- Cs4AuICl2 (I4/mmm): r²SCAN+rVV10 calculated min. direct gap 3.63 eV, bandgap calculated with spin–orbit coupling (SOC) 3.37 eV
- trigonal RbMnRhCl6 (P312): HSE06 hybrid DFT calculated min. direct gap 3.28 eV
- CdCoPuO6 (P-31c): HSE06 hybrid DFT calculated min. direct gap 2.42 eV
- hexagonal Sr3(BO3)As (P6_3/mmc): HSE06 hybrid DFT calculated min. direct gap 2.96 eV, bandgap calculated with spin–orbit coupling (SOC) 2.77 eV
- trigonal CdPtPuO6 (P-31c): r2SCAN meta-GGA calculated min. direct gap 0.81 eV
- rhombohedral CaLaON (R3m): HSE06 hybrid DFT calculated min. direct gap 2.90 eV, bandgap calculated with spin–orbit coupling (SOC) 2.86 eV
- orthorhombic chromous orthosilicate (Fddd): r²SCANh calculated min. direct gap 3.58 eV, density ρ 4.27 g/cm³, energy relative to the most stable decomposition products 56 meV per atom
- tetragonal Lu2MoO6 (I4_1/acd): HSE06 hybrid DFT calculated min. direct gap 3.58 eV, bandgap calculated with spin–orbit coupling (SOC) 3.41 eV
- CdV2O4 (I41/a): HSE06 hybrid DFT calculated min. direct gap 2.94 eV
- trigonal RaPa2S6 (P-31m): HSE06 hybrid DFT calculated min. direct gap 2.88 eV, bandgap calculated with spin–orbit coupling (SOC) 2.69 eV, calculated minimum vertical band gap in the presence of SOC 2.74 eV
- CdSc2S4 thiospinel, single point on the r2SCAN geometry: HSE06 hybrid DFT calculated min. direct gap 1.97 eV; vs observed: optical gap = 2.3 eV (spinel, optical absorption)
- alpha-Cs3Sb2Cl9 (P321): r²SCAN0 calculated min. direct gap 3.98 eV; vs observed: Cs3Sb2Cl9 (orthorhombic beta phase, Pnma): optical gap = 2.98 eV (UV-vis diffuse reflectance)
- monoclinic BaMoO3 (Cm): HSE06 hybrid DFT calculated min. direct gap 1.16 eV
- orthorhombic Zn2GeAs4 (Pnma): HSE06 hybrid DFT calculated min. direct gap 1.32 eV, bandgap calculated with spin–orbit coupling (SOC) 0.97 eV
- tetragonal Cs3Ca2H7 (I4/mmm): HSE06 hybrid DFT calculated min. direct gap 4.10 eV, bandgap calculated with spin–orbit coupling (SOC) 4.09 eV
- Ba3Si2 (P43212): HSE06 hybrid DFT calculated min. direct gap 0.77 eV, bandgap calculated with spin–orbit coupling (SOC) 0.72 eV